| Compound | Symmetry | Case | Method | Volume [Å³ per atom] | experiment |
|---|---|---|---|---|---|
| CaGe4O9 | C2, No. 5 | +1% biaxial strain in the (010) plane | MACE-MPA-0 (machine-learned potential) | 13 | - |
| alpha-Ga2O3 | - | - | r2SCANh | 10 | Ga2O3 (C2/m): volume = 10.44 Å³/atom (273 K, diffraction) |
| Rb5TaTl2As4 | Pnma, No. 62 | - | r2SCAN+rVV10 | 34 | - |
| Pd6GaGe | P4/mmm | - | r2SCAN meta-GGA | 15 | - |
| Li8Ag31AuF40 | P1, No. 1 | - | r2SCAN meta-GGA | 13 | - |
| RhTiSbO6 | P4_2nm, No. 102 | - | r2SCAN+U | 11 | - |
| SrCaGa2 | Amm2, No. 38 | - | r2SCAN meta-GGA | 29 | - |
| La6IrPt5 | C2/m, No. 12 | - | r2SCAN meta-GGA | 27 | - |